Computed values

Sc3Ti3Zn7 (R3m) / PBEsol+DMFT / Sommerfeld parameter γ 73.75 mJ/(mol K²)
MoV5Si2 (P-4m2) / PBEsol+DMFT / Sommerfeld parameter γ 36.408 mJ/(mol K²)
NiPrB2 (Amm2) / PBEsol+DMFT / Sommerfeld parameter γ 9.884 mJ/(mol K²)
Ti2SiGe (Pmmm) / PBEsol+DMFT / Sommerfeld parameter γ 6.444 mJ/(mol K²)
MoZr2Ge2Si4 (C2), at 6 GPa / PBEsol+DMFT / Sommerfeld parameter γ 5.247 mJ/(mol K²)
AlRhMo2 (P4/mmm) / PBEsol+DMFT / Sommerfeld parameter γ 6.480 mJ/(mol K²)
AuNb2C (P6_3/mmc), +2% biaxial strain in the (11-20) plane / PBEsol+DMFT / Sommerfeld parameter γ 5.672 mJ/(mol K²)
ZrTi2AgN (P4/mmm) / PBEsol+DMFT / Sommerfeld parameter γ 15.435 mJ/(mol K²)
Cu2Ti (P6_3/mmc), (10-10) surface plane, 4.2 Å film / PBEsol+DMFT / Sommerfeld parameter γ 17.664 mJ/(mol K²)
AgCoY4 (C2/c), (100) surface plane, 8.1 Å film / PBEsol+DMFT / Sommerfeld parameter γ 17.202 mJ/(mol K²)
NiY5Se4 (I4/m) / PBEsol+DMFT / Sommerfeld parameter γ 17.33 mJ/(mol K²)
RuTa (P4/nmm) / PBEsol+DMFT / Sommerfeld parameter γ 4.592 mJ/(mol K²)
AlB2-type VB2 (P6/mmm) / PBEsol+DMFT / Sommerfeld parameter γ 3.501 mJ/(mol K²); vs experiment: Sommerfeld coefficient 3.99 mJ/(mol K²) (from the heat capacity, on a strongly textured, nearly single-crystalline sample)
Tl2Co2Ir2ZrHf (P-4m2) / PBEsol+DMFT / Sommerfeld parameter γ 56.648 mJ/(mol K²)
ordered Ta0.75Nb0.25Zn (I4mm) / PBEsol+DMFT / Sommerfeld parameter γ 4.424 mJ/(mol K²)
NiSe (Fm-3m) / PBEsol+DMFT / Sommerfeld parameter γ 4.728 mJ/(mol K²)